1. bismuth manganese oxide BiMn2O5 [Pbam, no. 55]: PBE+D3 bulk modulus 146 GPa; vs expt.: bulk modulus = 138 GPa (synchrotron powder XRD in diamond anvil cell)
2. titanium manganese silicide Ti8MnSi2 [Immm, no. 71]: DFT (r2SCAN) theoretical band gap 0.0 eV
3. calcium nickel boride CaNi4B [P6/mmm, no. 191]: DFT (r2SCAN) field gradient Vzz (B) -0.56 ×10²¹ V/m², field gradient's asymmetry (B) 0.00, quadrupole coupling size (B) 0.554 MHz, highest NQR line (B) 0.277 MHz
4. a-Si–Ba–O–N (31.3 at.% Si, 10.4 at.% Ba, 28.5 at.% O and 29.7 at.% N): r2SCAN+rVV10 (remark: a learned potential made the glass; this method failed its lab check; its conductivities tend to be low) Allen-Feldman thermal conductivity (600 K) 0.838 W/(m K)
5. calcium yttrium platinum germanide Ca2YPt4Ge3 [P-4m2, no. 115]: DFT (r2SCAN) states at Fermi level with spin-orbit coupling 0.47 per eV per atom
6. ordered Mg0.125Cd0.875O [P3m1, no. 156], Li-for-Mg substitution, at the allowed chemical potentials that minimize its formation energy: r2SCAN with HSE06 band edges formation energy with Fermi level at valence band top (charge +1) 1.57 eV, formation energy with Fermi level at valence band top (charge 0) 1.76 eV, formation energy with Fermi level at valence band top (charge -1) 2.14 eV
7. Sc2FePtC [P4/mmm]: DFT (r2SCAN) energy of formation -0.7 eV/atom
8. PdTl2ClBr3(0 1 0) [Amm2, no. 38], d_slab = 15.2 Å: hybrid DFT (HSE06) surface ionization energy 5.8 eV
9. amorphous Si50Al25P25 oxide: r2SCAN+rVV10 (remark: a learned potential made the glass) electronic dielectric constant 2.24, static dielectric constant 4.42
10. ordered Hf0.75Zr0.25O2 [P2, no. 3]: Meep, on r2SCAN with the gap of HSE06 wire-grid extinction ratio at 193 nm 1.2 dB, wire-grid transmittance at 193 nm 86 %
11. Y2Ni4InSi3 [P-4m2]: DFT (r2SCAN) reflectance (450 nm) 43 %, reflectance (550 nm) 45 %, reflectance (633 nm) 49 %, reflectance (650 nm) 48 %
12. ScAlN2 [I41/amd], +1.5% biaxial strain in the (001) plane, other dimensions held: DFT-LDA theoretical band gap 0.9 eV
13. actinium chromium nitride Ac3CrN5 [I4/mcm, no. 140]: DFT (r2SCAN) hole mass (in the ab plane) 0.56 m_e, hole mass (along c) 16 m_e
14. ordered InP0.75Sb0.25 [Pmm2, no. 25]: hybrid DFT (HSE06) energy of formation -0.3 eV/atom
15. tetragonal SrTiO3 [I4/mcm]: DFT (r2SCAN) mean Bader charge (Sr) 1.63 e, mean Bader charge (Ti) 2.34 e, mean Bader charge (O) -1.32 e
16. strontium rhodium ruthenium oxide Sr8Rh3RuO16 [I-4, no. 82]: DFT (r2SCAN) theoretical band gap 0.0 eV